Computed values

[r²SCAN] tetragonal Al₂SmZn₂ (I4/mmm): bulk modulus K = 88 GPa
[r²SCAN+rVV10] tetragonal BaSiZn₃ (P4/nmm): calculated electronic band gap = 0.0 eV
[r²SCAN shifted to the HSE06 gap] orthorhombic ordered Ba₀.₅Sr₁.₅Si (Pmc2₁): calculated onset–gap separation (E_onset − E_gap) = 0.03 eV, threshold energy for direct absorption of 10 per micrometer = 1.49 eV, absorption coefficient at 589 nm from direct transitions = 51 per μm, ideal solar conversion efficiency of a 0.5 micron thick PV cell without phonon-assisted absorption = 15.7 %
[r²SCAN+rVV10] triclinic C₁₃H₁₁CoNO₆ (P1̄): energy above the convex hull = 163 meV atom⁻¹, cohesive energy per atom = 5.22 eV per atom, mass density = 1.88 g/cc
[r²SCAN+rVV10 shifted to the HSE06 gap] Cs3RbK2As2 (P3m1): n⊥c (λ = 589 nm) = 2.21, refractive index along the c axis at 589 nm = 2.83
[r²SCAN] CaMgAmNbO6 (Pc): energy above the convex hull = 16 meV atom⁻¹, cohesive energy per atom = 6.13 eV per atom, mass density = 6.83 g/cc, ΔEf with SOC = -3.186 eV per atom
[rigid-ion Morse (force field)] Ba3SiO5 (P-43m): mean atomic volume = 19 A^3/atom [experiment: Ba3SiO5 (I4/mcm): volume = 16.62 Å³/atom (diffraction)]
[r²SCAN] tetragonal As₂MnNi₇ (I4/mmm): plasma frequency ωp = 2.90 eV, RMS Fermi velocity = 2.48 ×10⁵ m/s, figure of merit ρ0λ = 17.3 ×10⁻¹⁶ Ω m², ħω_p,min = 2.75 eV, largest principal plasma frequency = 2.97 eV, resistivity–mean free path product along the best axis = 15.2 ×10⁻¹⁶ Ω m²
[r²SCAN+U] LaNi₀.₂₅Fe₀.₇₅O₃ (R3̄c), chemically disordered alloy (remark: One of its two starts of the spins gave no result, and may have been far lower, so its energies are only upper limits): ΔEf = -2.7 eV per atom
[PBEsol] 2H-CuO₂Y: C33 = 287.1 GPa, C44 = 13.36 GPa, isotropic Poisson ratio (VRH) = 0.374
[PBEsol] orthorhombic Al₅Co (Pmmm): calculated electronic band gap = 0.0 eV
[r²SCAN] cubic InSnV₆ (Pm3̄) (remark: metallic, and in good metals electrons carry most of the heat): Pugh's ratio B/G = 1.78, speed of longitudinal sound waves = 5.31 km s⁻¹, vt = 3.01 km s⁻¹, mean sound speed = 3.35 km s⁻¹, Debye temperature TD = 396 K, amorphous limit of the lattice thermal conductivity = 0.99 W/m-K
[r²SCAN] hexagonal GeLiTb (P6̄2m), dilute B at the Ge position (remark: with a chemical potential of -2.46 eV for the replaced atom): ΔH_sol (elemental solute reference) = 0.46 eV
[r²SCAN with HSE06 band edges] orthorhombic Ga₂GeO₅ (Cmcm), Ge interstitial, in the growth that favours it most (remark: further charges may be stable): formation energy in the +3 charge state with the Fermi level at the valence band maximum = -5.54 eV, formation energy in the +2 charge state with the Fermi level at the valence band maximum = -3.35 eV, formation energy in the +1 charge state with the Fermi level at the valence band maximum = 1.13 eV, formation energy in the 0 charge state with the Fermi level at the valence band maximum = 5.66 eV
[r²SCAN+rVV10] Gd₂BiO₂(103) grown on SrS₂(112): shortest film–substrate distance = 2.47 Å, dipole potential step across the interface = 0.00 eV
[r²SCAN+rVV10] rhombohedral CoFe₃Ga (R3̄m): net spin moment = 1.8 μB per atom
[r²SCAN+rVV10] orthorhombic Br₂FSeSr₂ (Ibam): closest Sr–F contact distance = 2.52 Å, shortest Se–Se bond length = 2.84 Å, closest Sr–Br contact distance = 3.05 Å
[HSE06] spinel Ni₃O₄: calculated band gap in one spin channel = 5.18 eV
[r²SCANh] Mg6TiO8 (Fm-3m): net spin moment = 0.0 μB per atom
[r²SCAN] tetragonal AsGaO₄ (I4₁md) (remark: without LO-TO splitting): highest optical phonon frequency at Γ = 853 1/cm
[r²SCAN] tetragonal GaHf₂Pd₂Sb (I4̄2d): EFG tensor eigenvalue Vzz for Hf = 6.95 ×10²¹ V/m², ηQ(Hf) = 0.93, magnitude of the Hf quadrupole coupling constant = 566 MHz, highest NQR transition frequency for Hf = 110 MHz, EFG tensor eigenvalue Vzz for Ga = -1.22 ×10²¹ V/m², ηQ(Ga) = 0.00
[r²SCAN+rVV10] CdBr₂(0001) [4H polytype] grown on Sr₂NI(0001): work of separation W_sep = 0.136 J/m², shortest film–substrate distance = 3.94 Å, dipole potential step across the interface = 0.0872 eV
[PBEsol+DMFT] HfFeGe (I4/mmm), (100) surface, 5.6 Å film: largest long-lived d-shell local moment in the paramagnetic state = 1.631 Bohr magnetons, largest instantaneous d-electron local moment = 2.222 Bohr magnetons
[r²SCAN] orthorhombic AuMn₂Pd (Pmmm): DOS(EF) = 0.33 per eV per atom
[r²SCAN] Ba2FeCoZn2As4 (P-4m2) (remark: the magnetic order is undecided): largest atom-resolved magnetic moment = 3.00 Bohr magnetons, spontaneous magnetization = 0.11 T, absolute spin polarisation at the Fermi level = 3 %
[r²SCAN] orthorhombic AcAsO₂Ti (Cmcm), at 600 K (remark: metallic, and in good metals electrons carry most of the heat; the lattice part leaves out scattering by electrons, so may be too high): lattice heat conductivity = 1.8 W/m-K, κL (isotopically pure) = 1.8 W/m-K, lattice thermal conductivity at a crystallite size of 100 nm = 1.5 W/m-K, lattice thermal diffusivity = 0.75 mm²/s, constant-volume heat capacity = 2.35 MJ/(m³ K), heat-capacity-weighted relative anharmonic linewidth (% of phonon frequency) = 7.4
[r²SCAN] tetragonal Hg₂In₂Sr (I4/mmm): elastic tensor component C11 = 63.7 GPa, elastic tensor component C12 = 24.2 GPa, elastic tensor component C13 = 42.6 GPa, elastic tensor component C33 = 74.3 GPa, elastic tensor component C44 = 18.3 GPa, elastic tensor component C66 = 18.9 GPa
[r²SCAN] ScCoPtAl (F-43m): d ln μ/d ln V of the magnetic moment μ = 0.96, inverse volume compressibility = 150 GPa
[r²SCAN] orthorhombic AlSc₆Zr (Cmmm): electron occupation of the 3d subshell per scandium atom = 1.8, centre of gravity of the occupied Sc 3d states with respect to the Fermi energy = -0.96 eV, electron occupation of the 4d subshell per zirconium atom = 3.3, centre of gravity of the occupied Zr 4d states with respect to the Fermi energy = -0.95 eV, electron occupation of the 3p subshell per aluminum atom = 2.8, centre of gravity of the occupied Al 3p states with respect to the Fermi energy = -1.79 eV
[r²SCAN] (110)-oriented chalcopyrite As₂GeMg surface: surface energy σ = 0.7 J/m²
[LDA] rhombohedral GaNaTe₂ (R3̄m), on the lattice of NaScTe2 (remark: doubtful): electronic DOS in a window of about ±0.2 eV centered on the Fermi energy = 0.378 states/eV per atom
[r²SCAN] Li2Si (R-3m) (remark: metallic, and in good metals electrons carry most of the heat): κel at 300 K from the Wiedemann–Franz relation = 41 W/m-K, Pugh's ratio B/G = 1.25, speed of longitudinal sound waves = 7.10 km s⁻¹, vt = 4.42 km s⁻¹, mean sound speed = 4.87 km s⁻¹, Debye temperature TD = 567 K, amorphous limit of the lattice thermal conductivity = 1.4 W/m-K